DFT results

Within HSE06, trigonal Ba2 Ca1 F6 (space group P-3m1) is found to have a theoretical band gap of 8.41 eV. Within r²SCAN, tetragonal Al1 Fe1 O6 Pr2 (space group I4/mmm) is found to have a volume of 11.2 Å³ per atom. Within r2SCAN+rVV10, Cu2CdSiS4 (space group Pmn21) (remark: without LO-TO splitting) is found to have a top optical phonon of 524 cm⁻¹. rutile GeO2 (space group P42/mnm) (-0.75% biaxial strain in the (001) plane) was studied in PBEsol, where its volume equals 9.3 Å³ per atom. As measured, unstrained GeO2 (P42/mnm) has a volume of 9.22 Å³/atom (diffraction). A sheet of monoclinic Pt1 S4 Sn1 (space group C2/m) (number of layers: 4) was studied in PET-MAD-S 1.6+D3(BJ) (machine-learned potential), where its cleavage energy equals 0.36 J/m². Within r²SCAN, Li5Ir2Ga2 (space group P-3m1) is found to have an energy of formation of -0.35 eV per atom. A sheet of β-InSe (number of layers: 3) was studied in LDA, where its cleavage energy equals 0.15 J/m². Within PET-OMAD-S (machine-learned potential), hexagonal Cu1 Ru3 (space group P-6m2) (remark: without LO-TO splitting) is found to have a top optical phonon of 282 cm⁻¹. Within PBEsol, fluorite CdF<sub>2</sub> (uniaxially strained by -1% along [001]) (remark: without LO-TO splitting) is found to have a top optical phonon of 316 cm⁻¹. Measurements on unstrained CdF2 (Fm-3m) find a highest zone-centre phonon of 315 cm⁻¹ (300 K, Raman scattering). monoclinic Cl1 Pt1 Te1 (space group P2<sub>1</sub>/c) was studied in HSE06, where its theoretical least direct gap equals 1.69 eV. Within r²SCAN, Rb2KSc(BO3)2 (space group P-3m1) is found to have an energy of formation of -2.63 eV per atom. Within PBE, D023-ZrGa<sub>3</sub> is found to have a density of 7.13 g/cm³, an energy above competing phases of -64 meV/atom, a cohesive energy of 4.01 eV/atom and a states at Fermi level of 0.25 per eV per atom.